DFT results

trigonal O6SnTi2 (P-31m)
functional: r2SCAN shifted to the HSE06 gap
onset of direct absorption at 1 per μm: 4.18 eV
theoretical onset above band gap: 0.71 eV
onset of direct absorption at 10 per μm: 4.49 eV
direct absorption at 589 nm: 0.00 per μm
efficiency of an ideal solar cell 0.5 μm thick by direct absorption: 0.0 %

monoclinic C12H12N2O4 (Cc)
functional: r2SCAN+rVV10 shifted to the HSE06 gap
onset of direct absorption at 1 per μm: 4.52 eV
theoretical onset above band gap: 0.08 eV
onset of direct absorption at 10 per μm: 4.52 eV
direct absorption at 589 nm: 0.00 per μm
efficiency of an ideal solar cell 0.5 μm thick by direct absorption: 0.0 %

rhombohedral Ag2Mo2O8Pb (R-3m)
functional: revTPSS
remark: doubtful: it includes the strain energy of another functional's geometry
formation energy: -1.3 eV per atom

orthorhombic GeIr (Pnma)
functional: r2SCAN, corrected for spin-orbit coupling
formation energy: -0.3 eV per atom
expt.: formation enthalpy -66.2 kJ/mol (by direct synthesis calorimetry)

monoclinic Au2InNiO6 (C2/c)
functional: r2SCAN+U
elastic constant (C11): 369 GPa
elastic constant (C12): 135 GPa
elastic constant (C13): 114 GPa
elastic constant (C22): 349 GPa
elastic constant (C23): 51.0 GPa
elastic constant (C33): 153 GPa

CuAu-ordered In0.5Ga0.5P (P-4m2), P_i
functional: HSE06 hybrid DFT
zero phonon line (hole capture at charge 0): 1.01 eV
relaxation energy (hole capture at charge 0): 0.79 eV

TlP5 (Pmc21)
functional: r2SCAN meta-GGA
strongest Raman line: 414 cm-1
strongest Raman line percent of area: 25
strongest Raman line efficiency: 4500 ×10⁻⁹ per cm per sr
total Raman efficiency: 18000 ×10⁻⁹ per cm per sr
mean electronic permittivity: 10.15

monoclinic CIr2La2Si2 (C2/m)
functional: HSE06 hybrid DFT
theoretical band gap: 0.0 eV

ZrTeS2 (P21/m)
functional: r2SCAN+rVV10
vibrational free energy (50 K): 36 meV/atom
vibrational free energy (100 K): 32 meV/atom
vibrational free energy (200 K): 15 meV/atom
vibrational free energy (298 K): -12 meV/atom
vibrational free energy (600 K): -137 meV/atom
vibrational free energy (1000 K): -363 meV/atom

monoclinic GeTe4Zr4 (C2/m)
functional: r2SCAN+rVV10
volume: 26 Å³ per atom

TmN (100) (Fm-3m)/LaAlO3 (01-12) (R-3c)
functional: r2SCAN+rVV10
shortest distance across: 2.20 Å

a-Zn0.9Ga0.1O1.05 in contact with 4H-SiC
functional: r2SCAN with hybrid band edges
remark: a learned potential made the glass
hole barrier: 1.793 eV

tetragonal Cu2GaGeLa (I4mm), Sn_Ga, 1 in 5
functional: HSE06 hybrid DFT
density of states within about 0.4 eV of the Fermi level: 0.294 states/eV per atom

monoclinic BiIO3Te (P2_1/c)
functional: HSE06+D3
theoretical band gap: 3.4 eV

monoclinic Ba2Mg3Pt2 (C2/m)
functional: r2SCAN meta-GGA
electrons per atom (filled shells, Ba 5p): 6.0
band centre from the Fermi level (filled shells, Ba 5p): -13.96 eV
electrons per atom (filled shells, Pt 5d): 9.5
band centre from the Fermi level (filled shells, Pt 5d): -2.96 eV

Hf3Ni (Pm-3n)
functional: r2SCAN meta-GGA
remark: elastically unstable
elastic constant (C11): 191 GPa
elastic constant (C12): 94.2 GPa
elastic constant (C44): -9.6 GPa

Mg11Fe4O15 (Immm)
functional: r2SCAN meta-GGA
formation energy: -2.5 eV per atom

monoclinic AtBa2HO (C2/m)
functional: r2SCAN+rVV10
electron density of states mass: 1.8 m_e
effective density of conduction states at 300 K: 5.8e+19 per cm³
distance to the next conduction band: 0.31 eV
hole mass: 3.0 m_e
hole density of states mass: 5.1 m_e
effective density of valence states at 300 K: 2.9e+20 per cm³

orthorhombic CrN2Sr (Cmce)
functional: HSE06 hybrid DFT
theoretical band gap: 1.2 eV

monoclinic C8H2Cl4O4 (C2/m), at 4.5 GPa
functional: rVV10
volume: 12 Å³ per atom

monoclinic F4ScTl (C2/c)
functional: r2SCAN shifted to the HSE06 gap
refractive index at 589 nm (at 52° from c): 1.72
refractive index at 589 nm (along b): 1.73
refractive index at 589 nm (at 35° from a): 1.74

orthorhombic germanium(II) selenide
functional: HSE06+SOC
undoped conductivity over relaxation time (900 K): 0.0042 ×10¹⁸ per Ω m s

monoclinic tetraboron carbide (Cm), at 600 K
functional: r2SCAN meta-GGA
lattice thermal conductivity: 53 W/(m K)
isotopically pure lattice thermal conductivity: 57 W/(m K)
lattice thermal conductivity in 100 nm grains: 27 W/(m K)
lattice thermal diffusivity: 12 mm²/s
isochoric heat capacity: 4.37 MJ/(m³ K)
heat capacity weighted anharmonic linewidth percent of frequency: 0.55

thortveitite-type YPS, Cl_O, site 2c at 0 0 0.5
functional: DD-RSH-CAM
remark: further charges may be stable
transition level above valence band (+1/-1): 7.50 eV
transition level below conduction band (+1/-1): 1.13 eV